PBEsol predicts that tetragonal Fe₃Pt₂Ni₃ (P4̄m2, no. 115) has a calculated VBM–CBM gap of 0.0 eV.
r2SCAN predicts that orthorhombic Pd₅Au₆ (Cmmm, no. 65) has a volume-normalised absorption cross-section of a small spherical particle in water over 400–700 nm of 20 μm²/μm³ and a volume-normalised absorption cross-section of a small spherical particle in water over 700–1350 nm of 5.2 μm²/μm³.
r2SCAN gives hexagonal ScCu₃Zn₂ (P6₃/mmc, no. 194) an elastic stiffness constant C11 of 185 GPa, an elastic stiffness constant C12 of 102 GPa, an elastic stiffness constant C13 of 74.5 GPa, an elastic stiffness constant C33 of 162 GPa and an elastic stiffness constant C44 of 29.4 GPa.
PBEsol predicts that orthorhombic CoRuNi₂ (Pmm2, no. 25) (P4mm-type ordering) has a cell volume per atom of 11 Å3/atom.
r2SCAN gives tetragonal La₂Ni₃IrSn₄ (P4̄m2, no. 115) a magnetization of 0.044 T and a P(EF) of 10 %.
HSE06 + spin-orbit coupling gives Ge/ZnSe0.8125Te0.1875 on Ge(110) a VBO (first layer − the second layer) of 1.161 eV, a calculated Eg(first layer) of 0.716 eV and a calculated Eg(second layer) of 2.020 eV.
r2SCAN gives Ti9C2O4 (P-3c1) a partial DOS of Ti 3d states at EF per eV and Ti atom of 0.64, a partial DOS of C 2p states at EF per eV and C atom of 0.083 and a partial DOS of O 2p states at EF per eV and O atom of 0.076.
r2SCAN+rVV10 gives hexagonal NbS₂ (niobium(IV) sulfide) (P6̄m2, no. 187) a Nb–S nearest-neighbor distance of 2.48 Å.
r2SCAN gives tetragonal SmOCl (samarium oxide chloride) (P4/nmm, no. 129) a cell volume per atom of 18 Å3/atom. Experiment gives it a volume of 17.76 Å³/atom (diffraction).
r2SCAN+rVV10 gives monoclinic RbGaS₂ (C2/c, no. 15) (absolute temperature 300 K) a lattice thermal conductivity along the a axis of 1.4 W/mK, a LTC along the b-axis of 1.4 W/mK and a c-axis phonon thermal conductivity kph of 0.74 W/mK.
r2SCAN+rVV10 predicts that monoclinic Nb₂Mo₂O₁₁ (C2/m, no. 12) has a cell volume per atom of 13 Å3/atom.
r2SCAN gives orthorhombic ZnTa₂O₆ (zinc tantalate) (Imm2, no. 44) an incompressibility of 192 GPa.